First-principles data

| crystal | space group | system | expt. | functional | remark | result |
|---|---|---|---|---|---|---|
| OsICl6 | #12 | - | - | r2SCAN+rVV10 | - | calculated direct band gap 0.53 eV; calculated band-gap energy (incl. SOC) 0.30 eV |
| Ca2PtInGaAs3 | P-3m1 | (0001) surface | - | r2SCAN+rVV10 | - | E<sub>vac</sub> − E<sub>F</sub> 4.6 eV |
| cubic ThP (100)/rhombohedral CuAlO<sub>2</sub> (01-12) junction | - | - | - | r2SCAN+rVV10 | - | closest atomic contact across the interface 2.16 Å; interface dipole -0.41 eV |
| NiRu<sub>2</sub> | P-3m1, #164 | ε<sub>biax</sub> = +1.6% in the (0001) plane | - | PET-OMat-S (machine-learned potential) | - | volume per atom 13 A^3/atom |
| ordered Sc<sub>0.5</sub>In<sub>0.5</sub>N | C2/m, #12 | under uniaxial strain of +2.4% in the [001] direction | - | r2SCAN meta-GGA | - | volume per atom 12 A^3/atom |
| AsO<sub>4</sub>Rh | I4<sub>1</sub>md, #109 | - | - | r2SCAN meta-GGA | - | energy spacing of the two uppermost valence bands 0.34 eV |
| Ba5Au2Ga2 | Cmce | - | - | r2SCAN meta-GGA | - | plasma frequency 1.52 eV; RMS Fermi velocity 2.01 ×10⁵ m/s; ρ<sub>0</sub> × λ 46.6 ×10⁻¹⁶ Ω m²; minimum plasma frequency 1.43 eV; highest plasma frequency ω<sub>p</sub> in any direction 1.59 eV; ρλ product along the best axis 43.5 ×10⁻¹⁶ Ω m² |
| ScPtRhIn | F-43m | - | - | BEEF-vdW | - | lowest zone-centre optic mode frequency (negative when imaginary) 99.81 cm-1 |
| Cl<sub>2</sub>Cu<sub>2</sub>IRb | P2<sub>1</sub>/m, #11 | - | - | r2SCAN+rVV10 | - | average QTAIM atomic volume of Rb 27.2 Å^3; average QTAIM atomic volume of Cu 13.2 Å^3; average QTAIM atomic volume of I 41.7 Å^3; average QTAIM atomic volume of Cl 29.5 Å^3 |
| HgNi | Pm-3m, #221 | - | - | vdW-DF3-opt2 | without LO-TO splitting | highest phonon wavenumber at q = 0 (without LO–TO splitting) 178 cm-1 |
| K<sub>2</sub>SSe<sub>2</sub> | Cmc2<sub>1</sub>, #36 | - | - | r2SCAN+rVV10 shifted to the HSE06 gap | - | refractive index along the a axis at 589 nm 3.01; refractive index n along [010] at λ = 589 nm 2.02; index of refraction along c at a wavelength of 589 nm 2.52 |
| Al<sub>5</sub>Mg<sub>2</sub>Ti | I4/mmm, #139 | - | - | r2SCAN meta-GGA | - | elastic shear modulus 47.1 GPa; Young's modulus 119 GPa; Poisson's ratio ν 0.26; theoretical density 2.83 g/cm³; B 83.9 GPa; Ranganathan–Ostoja-Starzewski anisotropy index 0.73 |
| Sc5SbTe5 | C2/m | - | - | r2SCAN+rVV10 | - | elastic modulus c<sub>44</sub> 27.0 GPa; elastic modulus c<sub>55</sub> 48.0 GPa; elastic modulus c<sub>66</sub> 27.0 GPa; elastic modulus c<sub>15</sub> -15.0 GPa; elastic modulus c<sub>25</sub> 0.8 GPa; elastic modulus c<sub>35</sub> 15.0 GPa |
| a-Al–La–B–O–N (32.5 at.% Al, 5.8 at.% La, 2.9 at.% B, 52.9 at.% O and 5.9 at.% N) | - | - | - | r2SCAN+rVV10 | a learned potential made the glass | harmonic phonon specific heat at 500 K 0.791 kJ/(kg K); harmonic phonon specific heat at 600 K 0.831 kJ/(kg K) |
| Au<sub>2</sub>Ga | Fm-3m, #225 | - | - | WC | - | average DOS within approximately ±0.2 eV of the Fermi level 0.356 states/eV per atom; average electron speed at the Fermi level 12.43 10⁵ m/s |
| Br<sub>12</sub>NiSc<sub>7</sub> | R-3, #148 | - | - | r2SCAN+rVV10 | - | electron effective mass in the ab plane 2.6 m₀; electron effective mass along c 1.2 m₀ |
| double perovskite GdO<sub>6</sub>SbSr<sub>2</sub> | - | calculated at 300 K | - | r2SCAN meta-GGA | - | κ<sub>ph</sub> ∥ a 3.0 W m-1 K-1; lattice thermal conductivity along the b axis 3.1 W m-1 K-1; c-axis lattice thermal conductivity 3.0 W m-1 K-1 |
| Mg<sub>2</sub>P<sub>2</sub>Se<sub>6</sub> | R-3, #148 | point defect V<sub>P</sub>, optimal growth conditions for forming the defect | - | r2SCAN+rVV10 with HSE06 band edges | - | formation energy for E<sub>F</sub> in the middle of the band gap 2.01 eV |
| Cl<sub>3</sub>CsLi<sub>2</sub> | Pbcn, #60 | - | - | HSE06 hybrid DFT | - | calculated E<sub>gap</sub> 6.9 eV |
| Ga<sub>6</sub>Ti | P6<sub>3</sub>/mmc, #194 | - | - | r2SCAN meta-GGA | - | Ti 3d PDOS at E<sub>F</sub> (states/eV/Ti atom) 0.83; Ga 4s PDOS at E<sub>F</sub> (states/eV/Ga atom) 0.072; Ga 4p PDOS at E<sub>F</sub> (states/eV/Ga atom) 0.22 |
| CSbZr<sub>2</sub> | R-3m, #166 | - | - | r2SCAN meta-GGA | - | unscreened plasma energy of the conduction electrons 4.83 eV; lowest of the three principal unscreened plasma energies 3.14 eV; lowest-energy plasmon 18.03 eV; opaque-surface solar absorptance α<sub>sol</sub> 43 %; visible transmittance T<sub>vis</sub> at a film thickness of 10 nm 29 %; spectral extent of optical hyperbolicity 0.00 eV |
| Ga<sub>3</sub>Ni<sub>12</sub>Sn | P4/mmm, #123 | - | - | r2SCAN meta-GGA | - | volume per atom 11 A^3/atom |
| CuFeO(OH)2F | P1 | - | - | r2SCAN+U+rVV10 | the magnetic order is undecided | total magnetic moment per atom 0.5 μ_B/atom |
| half-Heusler FeSbTa | F-43m, #216 | ε<sub>biax</sub> = +2.4% in the (111) plane | unstrained FeSbTa (F-43m): thermal conductivity = 8.8 W/(m K) (polycrystal, 295 K, laser flash) | r2SCAN meta-GGA | - | lowest zone-centre optic mode frequency (negative when imaginary) 169.2 cm-1; κ<sub>l</sub>,avg (300 K) 23.84 W m-1 K-1; phonon thermal conductivity κ<sub>ph</sub> in the plane normal to c at 300 K 23.52 W m-1 K-1; lattice thermal conductivity κ<sub>L</sub> along c at 300 K 24.48 W m-1 K-1; mean phonon thermal conductivity κ<sub>ph</sub> at 300 K, excluding phonon-isotope scattering 24.05 W m-1 K-1 |
| Al<sub>3</sub>MoSc<sub>4</sub> | I4/mmm, #139 | - | - | r2SCAN meta-GGA | - | ε″ (interband, 0.5 eV) 54; ε″ (interband, 0.75 eV) 48; ε″ (interband, 1 eV) 29; ε″ (interband, 1.25 eV) 16; ε″ (interband, 1.5 eV) 14; ε″ (interband, 2 eV) 25 |
| Cu2VO3(PO4) | Cm | - | - | r2SCAN meta-GGA | - | total magnetic moment per atom 0.0 μ_B/atom |
| C10H10N2O3 | P-1 | - | - | r2SCAN+rVV10 | - | average QTAIM atomic volume of C 9.2 Å^3; average QTAIM atomic volume of H 3.8 Å^3; average QTAIM atomic volume of O 17.0 Å^3; average QTAIM atomic volume of N 14.3 Å^3 |
| TiAg5 | Cmmm | - | - | DFT (PBEsol) | - | polycrystalline longitudinal elastic wave velocity v<sub>l</sub> 4.167 km s⁻¹; speed of sound (shear waves, polycrystal) 1.947 km s⁻¹; θ<sub>D</sub>^el 255.6 K |
| BaGa<sub>2</sub>InSn | Imm2, #44 | - | - | r2SCAN meta-GGA | - | ε″ (interband, 3 eV) 16; ε″ (interband, 5 eV) 4.7 |
| Sc4CoNi2 | R-3m | - | - | r2SCAN meta-GGA | - | elastic shear modulus 43 GPa; Young's modulus 111 GPa |
| Bi<sub>2</sub>O<sub>2</sub>S<sub>3</sub>Sr<sub>2</sub> | C2/m, #12 | calculated at 300 K | - | r2SCAN meta-GGA | - | median phonon MFP for thermal transport 6.7 nm; median speed of heat-carrying phonons 1.8 km s⁻¹; median lifetime of heat-carrying phonons 4.6 ps |
| Lu<sub>2</sub>O<sub>5</sub>Sr<sub>2</sub> | P4/mmm, #123 | - | - | WC | - | formation enthalpy -3.3 eV atom⁻¹ |